Computed values

Crystal; Symmetry; Case; Functional; Remark; Result; experimental value
NaB6; Pm-3m; -; r2SCAN, harmonic; -; "ratio of the lowest phonon gap's upper edge to its lower (1 if there is no gap) by r2SCAN 1.05; zero-point energy by r2SCAN 104.2 meV per atom; vibrational entropy at 298 K by r2SCAN 86.8 J/(mol K)"; -
Ta14NbRu; Cmmm; -; DFT-r2SCAN; -; "energy above hull 18 meV/atom; cohesive energy 7.84 eV/atom; states at Fermi level 1.04 per eV per atom; unenhanced Sommerfeld coefficient 39.4 mJ/(mol K²); density 16 g/cm³; formation energy with spin-orbit coupling -0.081 eV/atom"; -
La3SbSe2; Immm; -; r2SCAN+rVV10; -; "energy above hull 8 meV/atom; cohesive energy 5.50 eV/atom; states at Fermi level 0.49 per eV per atom; unenhanced Sommerfeld coefficient 6.90 mJ/(mol K²); density 6.35 g/cm³; formation energy with spin-orbit coupling -2.021 eV/atom"; -
Fe3Ge; Pm-3m; -; PBEsol+DMFT; -; electronic heat capacity coefficient γ 112.04 mJ/(mol K²); -
MgLaNi2Bi2; P-3m1; -; PBEsol+DMFT; -; electronic heat capacity coefficient γ 9.450 mJ/(mol K²); -
a-Ti19Ta7.7Pb4Si2.7O66.6; -; -; r2SCAN+rVV10; a learned potential made the glass; "vibrational entropy at 300 K 2.32 k_B per atom; zero-point energy 73.3 meV/atom"; -
EuGe3; P6_3/mmc; -; DFT-r2SCAN; -; "vibrational entropy (50 K) 27.2 J/(mol K); vibrational entropy (100 K) 72.0 J/(mol K); vibrational entropy (200 K) 132.4 J/(mol K); vibrational entropy (298 K) 170.8 J/(mol K); vibrational entropy (600 K) 239.2 J/(mol K); vibrational entropy (1000 K) 290.0 J/(mol K)"; -
SrCoPdAl5; Imm2; -; DFT-r2SCAN; -; "energy above hull 58 meV/atom; cohesive energy 4.06 eV/atom; states at Fermi level 0.47 per eV per atom; unenhanced Sommerfeld coefficient 8.80 mJ/(mol K²); density 4.43 g/cm³"; -
Sc3Rh2Ge3; Cmcm; -; DFT-r2SCAN; -; "energy above hull 30 meV/atom; cohesive energy 5.31 eV/atom; states at Fermi level 0.46 per eV per atom; unenhanced Sommerfeld coefficient 8.64 mJ/(mol K²); density 6.61 g/cm³"; -
MgRuSi2; Cmcm; -; DFT-r2SCAN; -; "energy above hull 55 meV/atom; cohesive energy 4.75 eV/atom; states at Fermi level 0.16 per eV per atom; unenhanced Sommerfeld coefficient 1.48 mJ/(mol K²); density 5.19 g/cm³"; -
a-C:H (95 at.% C and 5 at.% H, ρ = 3.186 g/cm³); -; -; r2SCAN+rVV10; "a learned potential made the glass; the glass is under strong stress"; "vibrational entropy at 300 K 0.391 k_B per atom; zero-point energy 182 meV/atom"; -
NbRhAl2; P4/mmm; -; DFT-r2SCAN; -; "lowest optical phonon at the zone centre (negative if imaginary) 145.5 cm⁻¹; mean linear thermal expansion coefficient at 300 K 7.830 10⁻⁶/K; mean Grüneisen parameter at 300 K 1.661; heat capacity at constant pressure at 300 K 90.80 J/(mol K); entropy at 298.15 K 100.92 J/(mol K)"; -
NiSbAs; Pmn2_1; element: Sb; PBEsol, harmonic, at constant volume; -; harmonic heat capacity at 298 K by PBEsol 70.5 J/(mol K); -
Sc2Au3; I4/mmm; -; DFT-r2SCAN; -; "energy above hull 10 meV/atom; cohesive energy 4.52 eV/atom; states at Fermi level 0.45 per eV per atom; unenhanced Sommerfeld coefficient 5.30 mJ/(mol K²); density 12.04 g/cm³; formation energy with spin-orbit coupling -0.883 eV/atom"; -
Mg2Pt5B; I4mm; -; DFT-r2SCAN; -; "energy above hull 34 meV/atom; cohesive energy 5.43 eV/atom; states at Fermi level 0.36 per eV per atom; unenhanced Sommerfeld coefficient 6.72 mJ/(mol K²); density 13.61 g/cm³; formation energy with spin-orbit coupling -0.637 eV/atom"; -
K3GdV2O8; P2_1/m; -; DFT-r2SCAN; -; "vibrational entropy (50 K) 38 J/(mol K); vibrational entropy (100 K) 118 J/(mol K); vibrational entropy (200 K) 255 J/(mol K); vibrational entropy (298 K) 357 J/(mol K); vibrational entropy (600 K) 568 J/(mol K); vibrational entropy (1000 K) 738 J/(mol K)"; -
Eu2Pt3CuSi4; P-4m2; -; DFT-r2SCAN; -; "energy above hull 0.0 meV/atom; cohesive energy 5.34 eV/atom; states at Fermi level 0.63 per eV per atom; unenhanced Sommerfeld coefficient 14.8 mJ/(mol K²); density 10.07 g/cm³; formation energy with spin-orbit coupling -0.941 eV/atom"; -
Mg2Rh4AlSi; P4/mmm; -; PBEsol+DMFT; -; electronic heat capacity coefficient γ 3.456 mJ/(mol K²); -
La2Cu4Ga3Al; P-4m2; -; DFT-r2SCAN; -; "energy above hull 35 meV/atom; cohesive energy 4.02 eV/atom; states at Fermi level 0.58 per eV per atom; unenhanced Sommerfeld coefficient 13.6 mJ/(mol K²); density 6.94 g/cm³"; -
Co5Ag3; Pmm2; -; PBEsol+DMFT; -; electronic heat capacity coefficient γ 242.16 mJ/(mol K²); -
ScZr5N6; C2/m; -; DFT-r2SCAN; -; "energy above hull 7 meV/atom; cohesive energy 7.10 eV/atom; states at Fermi level 0.28 per eV per atom; unenhanced Sommerfeld coefficient 7.9 mJ/(mol K²); density 6.79 g/cm³"; -
BaSr4Ni; C2/c; -; DFT-r2SCAN; -; "energy above hull 50 meV/atom; cohesive energy 2.28 eV/atom; states at Fermi level 0.80 per eV per atom; unenhanced Sommerfeld coefficient 11.28 mJ/(mol K²); density 3.14 g/cm³"; -
GaS; Pnnm; -; DFT-PBEsol; -; "mean linear thermal expansion coefficient at 300 K 12.09 10⁻⁶/K; mean Grüneisen parameter at 300 K 0.309; heat capacity at constant pressure at 300 K 45.18 J/(mol K); entropy at 298.15 K 58.54 J/(mol K)"; GaS (P63/mmc): heat capacity 10.998 cal/(mol K) (298 K), standard entropy 13.8 cal/(mol K) (298 K)
AuSn; I4/mmm; -; DFT-r2SCAN; -; "energy above hull 93 meV/atom; cohesive energy 3.38 eV/atom; states at Fermi level 0.45 per eV per atom; unenhanced Sommerfeld coefficient 2.12 mJ/(mol K²); density 11.16 g/cm³; formation energy with spin-orbit coupling -0.038 eV/atom"; "AuSn (P63/mmc): formation enthalpy -30.5 kJ/mol (at 273 K, by metal solution calorimetry); AuSn (δ, NiAs type, P63/mmc): density 11.74 g/cm³"
Cr3Co5; Cmmm; -; DFT-r2SCAN; -; "energy above hull 173 meV/atom; cohesive energy 4.09 eV/atom; states at Fermi level 0.59 per eV per atom; unenhanced Sommerfeld coefficient 11.04 mJ/(mol K²); density 8.05 g/cm³"; -
Co2CuAl3 (101); P4/mmm; 5.4 Å slab; PBEsol+DMFT; -; electronic heat capacity coefficient γ 18.504 mJ/(mol K²); -
CoAg2CuIn2; P3m1; -; PBEsol+DMFT; -; electronic heat capacity coefficient γ 60.36 mJ/(mol K²); -
TiPd9In2; P4/mmm; -; DFT-r2SCAN; -; "energy above hull 11 meV/atom; cohesive energy 4.42 eV/atom; states at Fermi level 0.55 per eV per atom; unenhanced Sommerfeld coefficient 15.5 mJ/(mol K²); density 10.97 g/cm³"; -
Ba6Se3I2; C2/m; -; r2SCAN+rVV10; -; "energy above hull 37 meV/atom; cohesive energy 4.08 eV/atom; states at Fermi level 0.51 per eV per atom; unenhanced Sommerfeld coefficient 13.2 mJ/(mol K²); density 4.77 g/cm³; formation energy with spin-orbit coupling -1.863 eV/atom"; -
sinoite (Si2ON2); -; -; first-order quasi-harmonic phonons in HSE06 (with r2SCAN's k-mesh correction); -; "mean linear thermal expansion at 300 K by HSE06 0.8 10⁻⁶/K; mean linear thermal expansion from 300 to 1000 K by HSE06 2.2 10⁻⁶/K; mean Grüneisen parameter at 300 K by HSE06 0.19; thermal pressure coefficient at 300 K by HSE06 0.35 MPa/K; Reuss bulk modulus at 300 K by HSE06 149.3 GPa; heat capacity at constant pressure at 300 K by HSE06 68.0 J/(mol K)"; linear thermal expansion coefficient 4.3 10⁻⁶/K (ceramic, 298 to 1273 K)
Cu4CrSe4; I-42m; -; DFT-r2SCAN; -; "vibrational entropy (50 K) 45.0 J/(mol K); vibrational entropy (100 K) 127.8 J/(mol K); vibrational entropy (200 K) 253.8 J/(mol K); vibrational entropy (298 K) 336.6 J/(mol K); vibrational entropy (600 K) 489.6 J/(mol K); vibrational entropy (1000 K) 603.9 J/(mol K)"; -
Y4RuGe8; Pmm2; -; DFT-r2SCAN; -; "energy above hull 72 meV/atom; cohesive energy 4.77 eV/atom; states at Fermi level 0.50 per eV per atom; unenhanced Sommerfeld coefficient 15.2 mJ/(mol K²); density 6.38 g/cm³"; -